formula & symmetry & case & experiment & functional & result \\
\hline
ordered Cs0.5Rb0.5Br & P4/mmm & - & - & PET-OMAD-S (machine-learned potential) & volume 44 A^3/atom \\
O3Pu2 & P-3m1 & - & - & the Hubbard-I limit (on PBEsol, with multiplets scaled as the lanthanides' are) & valence of the f ion in the Hubbard-I limit 3; energy cost of promoting an electron from the occupied bands into the f states within Hubbard-I 5.3 eV \\
MoSSe & P-6m2 & under biaxial strain of +1.5% in the (0001) plane, other dimensions fixed & MoSSe (P3m1): optical gap = 1.78 eV (film, 1 layer, 0 K, photoluminescence of the neutral exciton) & GW (G0W0@PBE) & computed band gap 0.8 eV \\
Ag & Fm-3m & - & - & LDA & D(E) averaged from about 0.2 eV below to about 0.2 eV above E_F 0.257 states/eV per atom; mean carrier speed at the Fermi energy 14.37 10⁵ m/s \\
800 nm Ga21In15N36 layer (doping level 4E16/cm³) containing Ca impurities & - & - & - & VASP (PBE+U) & energy level above the valence-band maximum (VBM) 0.4558 eV; dark current density (log10) -25.6 A/cm² \\
ordered BaGe0.5Si0.5 & - & (010)-oriented slab, roughly 8 angstroms thick, using the ordered phase's crystallographic axes & - & GGA-PBEsol & work function 3.1 eV \\
Bi2MgO6Ti & P21/c & - & - & r²SCAN & mass density 8.08 g/cc; decomposition energy (negative if stable) 33 meV per atom; cohesive energy per atom 5.03 eV/atom \\
BaO6SnTi2 & R3m & - & - & an independent-particle absorption spectrum (r2SCAN, shifted to HSE06's gap) & optical birefringence at 589 nm 0.210; n at 589 nm 2.51; computed offset of the absorption edge above E_g 0.21 eV \\